MgSc2SiSe6 (space group R-3) by LDA -> bulk modulus 52 GPa
La4IrPt (space group C2/m) by r2SCAN -> bulk modulus 38 GPa
LaIr3Cu2 (space group P6/mmm) by r2SCAN -> bulk modulus 193 GPa
Sn3AuSe2 (space group I4/mmm, no. 139) by r2SCAN+rVV10 -> bulk modulus 64 GPa
AlSi2P (space group R3m, no. 160) by r2SCAN+rVV10 -> bulk modulus 94 GPa
VBaF6 (space group P-1, no. 2) by r2SCAN+U -> bulk modulus 41 GPa
Y2Pt4GaAl (space group P-3m1) by r2SCAN -> bulk modulus 139 GPa
YRbO2 (space group R-3m, no. 166) by r2SCAN -> bulk modulus 88 GPa
HfTiIr2Co2Ga2 (space group P-4m2) by PET-OMat-S (machine-learned potential) -> bulk modulus 191 GPa
Au6RhBa12 (space group R-3, no. 148) by r2SCAN -> bulk modulus 21 GPa
CaPb3O4 (space group Cmmm, no. 65) by r2SCAN -> bulk modulus 102 GPa
Al2Mg2S3Te2 (space group P-3m1, no. 164) by rVV10 -> bulk modulus 37 GPa
AuAg3Mg4 (space group R-3m, no. 166) by r2SCAN -> bulk modulus 76 GPa
PdAuNi2Sn8 (space group I4/mmm) by PET-OMat-S (machine-learned potential) -> bulk modulus 70 GPa
UK2S3 (space group C2/m, no. 12) by r2SCAN+rVV10 -> bulk modulus 39 GPa
Zn2AuPd2 (space group P4/mbm, no. 127) by r2SCAN -> bulk modulus 142 GPa
Al5In2P4As3 (space group R3m, no. 160) by PET-MAD-S 1.6 (machine-learned potential) -> bulk modulus 70 GPa
Fe3O4F (space group Cmcm, no. 63) by r2SCAN -> bulk modulus 129 GPa
Ga3CuBa (space group Cmcm, no. 63) by r2SCAN -> bulk modulus 59 GPa
rock-salt EuTe by r2SCAN+rVV10, Reuss's bound at 300 K -> bulk modulus 36 GPa [experiment: bulk modulus 40 GPa (298 K)]
Cu2HgGeOTe3 (space group Cm) by MACE-MPA-0 (machine-learned potential) -> bulk modulus 41 GPa
SiO2 (space group P-3m1, no. 164) by optB88-vdW -> bulk modulus 104 GPa [experiment: SiO2 (rutile type, P42/mnm): bulk modulus 306 GPa (single crystal, Brillouin scattering)]
Sc4Te2SeS (space group R3m, no. 160), SL with (m, n) = (1, 1) by PET-OMAD-S (machine-learned potential) -> bulk modulus 80 GPa
SbBr3 (space group P-31m, no. 162) by LDA -> bulk modulus 14 GPa